Simulation summary

According to DFT-PBEsol, Al2PAs in P-4m2 (+2% biaxial strain in the (001) plane, other dimensions held) has a mean electron effective mass of 0.29 electron masses.
At the PBEsol+DMFT at 600 K with a fixed double counting, paramagnetic level, intermetallic VFe4Al8 in I4/mmm (double counting: fixed, kelvin: 600) shows a paramagnet's gap by DMFT of 0.0 eV, a paramagnet's largest lasting local moment along one axis by DMFT of 1.7 μB and a largest instantaneous local moment along one axis by DMFT of 2.52 μB.
At the DFT (r2SCAN) level, copper hafnium oxide (Cu2HfO4) in I4_1/a shows a density of 8.72 g/cm³, an energy above competing phases of 42 meV/atom and a cohesive energy of 5.66 eV/atom.
According to r2SCAN+rVV10, cesium bismuth telluride (CsBiTe4) in P4/nbm has a density of 6.13 g/cm³, an energy above competing phases of 62 meV/atom and a cohesive energy of 2.65 eV/atom.
At the DFT (r2SCAN) level, lithium thallium silicide (Li6TlSi) in P4/mmm shows a density of 3.48 g/cm³, an energy above competing phases of 28 meV/atom, a cohesive energy of 2.27 eV/atom and a states at Fermi level of 0.33 per eV per atom.
In experiments on Fe (Im-3m), the volume is 11.64 Å³/atom (10 K, diffraction). At the DFT (r2SCAN) level, epsilon-iron shows a volume of 9.9 Å³ per atom.
At the DFT (r2SCAN) level, TcNiP in Pnma shows a density of 8.82 g/cm³, an energy above competing phases of 28 meV/atom, a cohesive energy of 5.31 eV/atom and a states at Fermi level of 0.46 per eV per atom.
Experimentally, C1 N1 Na1 O1 (R3m) has a = 3.576, c = 15.1 Å and a density of 1.937 g/cm³ (F5_1 type). According to DFT (r2SCAN), C1 N1 Na1 O1 in R3m has a lattice constant a of 3.561 Å, a lattice constant c of 15.07 Å, a density of 1.957 g/cm³, a mean distance to the nearest neighbour of 1.504 Å, a shortest distance from Na to its first shell of neighbours of 2.420 Å and a longest distance from Na to its first shell of neighbours of 2.452 Å.